Calculated properties

r²SCAN gives Ca6SeS5 (C2/m, #12) an ε(0) of 11.0.

DFT-LDA predicts that K2AsF5 (I4mm, #107) has an ε(0) of 6.8.

GGA-PBEsol gives LuBa2PO6 (Fm-3m, #225) an ε(0) of 20.5.

r²SCAN+D4 predicts that KCsSe (R-3m, #166) has an ε(0) of 6.1.

r²SCAN and r²SCAN+rVV10 predicts that chalcopyrite InLiSe2 has an ε(0) of 8.2. Measurements on InLiSe2 (orthorhombic, Pna21) find a static permittivity of 8.5.

GGA-PBEsol gives In2O3 (C2/m, #12) (remark: doubtful) an ε(0) of 23.4.

r²SCAN+U and HSE06 gives WO(PO4) (P212121) an ε(0) of 10.7.

r²SCAN predicts that CuNd3SiS7 (P63, #173) has an ε(0) of 14.4.

r²SCAN gives Nb2Mg3O8 (R-3m, #166) an ε(0) of 8.4.

r²SCAN+U and HSE06 gives SrMnC2O6 (R-3, #148) an ε(0) of 11.3.

GGA-PBEsol predicts that AlGa3PAs3 (Pmm2, #25) (ε_biax = +1.5% in the (001) plane) (remark: doubtful) has an ε(0) of 14.3.

r²SCAN gives Zn3MgS4 (P-43m, #215) an ε(0) of 8.0.

GGA-PBEsol predicts that LaSF (P4/nmm, #129) (ε_biax = +1% in the (001) plane) has an ε(0) of 17.9.

RPBE gives Ni3B2O6 (Pnnm, #58) an ε(0) of 10.6.

GGA-PBEsol predicts that Sr5S4Se (C2/m, #12) has an ε(0) of 11.6.

r²SCAN+U and HSE06 predicts that Ba2LaMoO6 (C2/m) has an ε(0) of 42.9.

r²SCAN+D3(BJ) gives c-BN an ε(0) of 6.9. When BN (F-43m) is measured, the static permittivity is 7.1 (cubic, 300 K, IR reflectivity).

r²SCAN+D3(BJ)-ATM gives CsRbLiBi (P21/m) (remark: doubtful) an ε(0) of 11.0.

r²SCAN and HSE06 predicts that Cr2PdAg2S6 (C2/m, #12) has an ε(0) of 9.8.

GGA-PBEsol predicts that Ge3PO4F3 (P1, #1) has an ε(0) of 12.5.

r²SCAN gives chalcopyrite Ga2AsP (I-42d) an ε(0) of 12.3.

r²SCAN gives double perovskite WCa3O6 an ε(0) of 23.9. Experimentally, it has a static permittivity of 15.3 (polycrystal, microwave dielectric measurement).

r²SCAN predicts that K2RbCsOI2 (I4mm, #107) has an ε(0) of 6.3.

r²SCAN predicts that Sc4O4S3 (Amm2, #38) has an ε(0) of 28.3.

r²SCAN+U and HSE06 predicts that Mg3MnO8B2 (C2/m, #12) has an ε(0) of 9.9.

DFT-LDA gives YInSc2N4 (Cmmm, #65) (remark: doubtful) an ε(0) of 107.6.

GGA-PBEsol gives Sr2RaSe3 (P-3m1, #164) ((11-20) biaxial strain, ε∥ = +2%, ε⊥ = 0) an ε(0) of 13.5.

GGA-PBEsol predicts that NbAg3Se4 (P-43m, #215) has an ε(0) of 6.4.

r²SCAN+U+rVV10 and HSE06 gives Re2VO9 (Cmc21, #36) an ε(0) of 5.8.

GGA-PBEsol gives Bi2ScSbS6 (P1, #1) (+1.2% [001] uniaxial strain) an ε(0) of 34.5.

GGA-PBEsol predicts that SnLaKF6 (P3, #143) has an ε(0) of 19.1.

r²SCAN gives BaGa2O4 (Ama2) an ε(0) of 13.2.